Task: estimate the r2SCAN meta-GGA result for monoclinic LiNb₃O₈ in #8.
Answer: convex hull distance ΔE_hull 63 meV atom⁻¹, atomization energy per atom 6.43 eV per atom and density 4.30 g/cc

Q: What does r2SCAN+rVV10 give for triclinic Ag₂CuRhCl₆ in #1?
A: The mean Bader charge on silver atoms is 0.60 e, the mean Bader charge on copper atoms is 0.71 e, the mean Bader charge on rhodium atoms is 0.99 e and the mean Bader charge on chlorine atoms is -0.48 e.

Task: estimate the r2SCAN shifted to the HSE06 gap result for tetragonal Hf₂FePtBi₂ in #122.
Answer: computed E_onset − E_g 0.21 eV, threshold energy for direct absorption of 10 per micrometer 1.78 eV, direct absorption coefficient at 589 nm 41 per μm and ideal solar cell efficiency η (thickness L = 0.5 μm, direct absorption) 20.7 %

Task: estimate the r2SCAN meta-GGA result for monoclinic MnGeOTe in #11.
Answer: convex hull distance ΔE_hull 256 meV atom⁻¹, atomization energy per atom 3.81 eV per atom, density 5.88 g/cc and formation energy per atom including spin-orbit coupling -0.750 eV per atom

Task: estimate the r2SCAN with HSE06 band edges result for an O monovacancy in Ba₅V₃O₁₂F apatite (Wyckoff 12i, x = 0.09, y = 0.35, z = 0.58, growth conditions giving the defect its lowest formation energy) (remark: further charges may be stable).
Answer: formation energy (E_F = E_g/2) -0.01 eV

Task: estimate the r2SCAN+rVV10 result for P-6m2 WN(0001) on Pm-3m CsPbF3(100).
Answer: closest atomic contact across the interface 2.04 Å and interfacial dipole 1.92 eV

Q: What does DFT (PBEsol) give for cubic LiZrRuBi in #216 (remark: doubtful)?
A: The static relative permittivity is 37.2.

Q: What does r2SCAN meta-GGA give for TaRu5Si4 in P4/mmm (+1.5% biaxial strain in the (110) plane)?
A: The DOS near E_F (about ±0.2 eV) is 0.357 states/eV per atom and the avg. in-plane stress (+ = tension) is 5.132 GPa.

Q: What does r2SCAN+rVV10 give for cubic BaHg₃Fe₂Os₂O₁₂ in #201?
A: The bulk modulus B_0 is 187 GPa.

Q: What does r2SCAN+rVV10 give for Cd8Te7Se in F-43m?
A: The atomic volume is 33.8 Å³ per atom.

Task: estimate the r2SCAN meta-GGA result for tetragonal Li₂NpPuN₄ in #119.
Answer: saturation magnetisation μ_0M_s 0.56 T

Q: What does r2SCAN meta-GGA give for tetragonal Sr₂CdZn₄Sn₃ in #115?
A: The mean ε2 over 800–2500 nm (interband only, no Drude term) is 18.

Task: estimate the r2SCAN+rVV10 result for a hexagonal LiO (11-20)/cubic AlP (110) stack.
Answer: interfacial work of separation 2.56 J m⁻², closest atomic contact across the interface 1.70 Å and interfacial dipole -1.93 eV

Q: What does HSE06 hybrid DFT give for K3MoCl6 in P21/c?
A: The optical dielectric constant is 2.77, the refractive index is 1.66, the birefringence δ is 0.018, the electronic zero-frequency reflectivity R(0) is 0.062 and the high-frequency polarizability α_∞ is 23.9 Å³ per formula unit.
Measurements on it find a refractive index of 1.702 (greatest principal value, N'g).

Task: estimate the r2SCAN meta-GGA result for tetragonal Zn₃BeSe₄ in #121 (remark: signs depend on the cell's orientation).
Answer: electronic term of the EO tensor element r63 1.60 pm/V and electronic term of the EO tensor element r41 1.62 pm/V

Q: What does r2SCAN+rVV10 with HSE06 band edges give for Sb at the Sn position in monoclinic TiSnO₃ in #11 (remark: further charges may be stable)?
A: The E_ZPL (hole capture, initial charge 0) is 2.30 eV, the relaxation energy for hole capture in charge state 0 is 0.79 eV, the average vibrational quantum for hole capture by a center of charge 0 is 74 meV, the HR factor S, lower limit (h⁺ capture, charge state 0) is 10.7, the classical activation energy for non-radiative capture of a hole by the defect with charge 0 is 0.72 eV and the free-to-bound emission peak (radiative hole capture, initial q = 0) is 1.51 eV.

Task: estimate the r2SCAN+rVV10 result for orthorhombic Cs₂BeGeTe₄ in #70.
Answer: formation energy per atom -0.69 eV per atom

Q: What does DFT (PBEsol) give for cubic K₂TeCl₆ (fixed Rb₂TeCl₆ cell)?
A: The average distance from each atom to its closest neighbor is 2.776 Å and the mean K-site bond distance (CN = 12) is 3.607 Å.

Task: estimate the r2SCAN+rVV10 result for trigonal K₂AgRhCl₆ in #164.
Answer: mean Bader charge on potassium atoms 0.89 e, mean Bader charge on silver atoms 0.61 e, mean Bader charge on rhodium atoms 1.00 e and mean Bader charge on chlorine atoms -0.56 e

Task: estimate the GAM result for the tetragonal Mg₂Zn₃S₅ (100) surface in #119 (3.9 Å thick).
Answer: computed minimum direct band gap 3.213 eV

Q: What does r2SCAN shifted to the HSE06 gap give for monoclinic Li₃ErY₂Se₆ in #12?
A: The long-wavelength index of refraction is 2.45, the optical dielectric constant is 6.01, the index of refraction at 589 nm is 2.61, the Δn (long-wavelength limit) is 0.100, the optical anisotropy Δn (589 nm) is 0.137 and the threshold energy for direct absorption of 1 per micrometer is 3.58 eV.

Q: What does r2SCAN meta-GGA give for Sc8Ru2Ga in Imm2?
A: The elastic constant C44 is 13.3 GPa, the elastic constant C55 is 36.7 GPa and the elastic constant C66 is 45.2 GPa.

Q: What does PET-MAD-S 1.6 (machine-learned potential) give for orthorhombic Zr₂SiGe in #26 (superlattice with 1/1 periodicity)?
A: The Hill shear modulus is 76.37 GPa, the polycrystalline Young's modulus (Hill) is 189.5 GPa, the highest phonon frequency at q = 0 for the cell used in the calculation is 332.8 cm^-1, the Poisson's ratio (Voigt–Reuss–Hill average) is 0.240, the polycrystalline longitudinal sound velocity is 5.891 km/s and the aggregate shear-wave velocity V_S is 3.444 km/s.

Task: estimate the r2SCANh result for calcite-type GaBO3 in R-3c.
Answer: a 4.559 Å and c-axis length 14.159 Å
Experimentally, GaBO3 (R-3c) has a = 4.566, c = 14.176 Å (single crystal, 100 K, single-crystal X-ray diffraction).